formula	symmetry	system	expt.	method	bulk modulus [GPa]
Mo2RuB2	No. 58	-	-	r²SCAN	319
MgZn4S5	Imm2	-	-	r²SCAN+rVV10	77
CuCo4GaSe8	F-43m	-	-	r²SCAN	97
CaNb(BO3)2	No. 148	-	-	r²SCAN	126
Cu2InGaS4	I-4	-	-	r²SCAN	79
RaIn2Te4	No. 66	-	-	r²SCAN+rVV10	22
BaRuO3	No. 11	on the lattice of SrRuO3	-	r²SCAN	198
Al4VO7	No. 63	-	-	r²SCAN+U	132
CaInN	Pmma	-	-	r²SCAN	51
LaNi3In6	Pmmn	-	-	r²SCAN	85
ordered Ta0.5Nb0.5Tc	No. 225	-	-	r²SCAN	263
V3Tc2Al	No. 65	-	-	r²SCAN	198
BaIn(BF4)F2	P1	-	-	r²SCAN	24
sphalerite-type CdSe	-	-	CdSe (P63mc): bulk modulus 55 GPa	r²SCAN	52
Al2SSeTe	Cm	on the lattice of Ga2SSeTe	-	HSE	28
Ca2NCl	No. 166	-	-	r²SCAN	65
Co2Pt7	No. 69	-	-	GGA-PBEsol	271
Hg7S4Te3	R3m	-	-	GGA-PBEsol	49
Zr	No. 166	-	Zr (P63/mmc): bulk modulus 91 GPa (polycrystal, crystal bar)	r²SCAN	93
Ta4GaSi	I422	-	-	r²SCAN	217
Ca2MnAl3	C2	-	-	r²SCAN	56
C20H18CdN2O10	P-1	-	-	r²SCAN+rVV10	21
chalcopyrite ZnGeAs2	I-42d	-	-	r²SCAN0	76
K2RuONBr5	Pnma	-	-	r²SCAN+rVV10	18
Sb2Se3	No. 11	-	Sb2Se3 (Pnma): bulk modulus 32.7 GPa (powder, pressure-volume equation of state)	GGA-PBEsol	26
shandite-type Co3InSnS2	-	-	-	r²SCAN	113
HgZnSSe	No. 186	-	-	PET-OMat-S (machine-learned potential)	52
Sc2PtP	No. 38	-	-	r²SCAN	128
Na4InSbO6	C2	-	-	r²SCAN	90
Cr2GaC	No. 194	-	bulk modulus 188 GPa (MAX phase)	HSE06+D3	125
Sb8S9	R-3m	-	-	r²SCAN+rVV10	33
Rb3K2AgBiSb	R3m	-	-	PET-OMAD-S+D3(BJ) (machine-learned potential)	17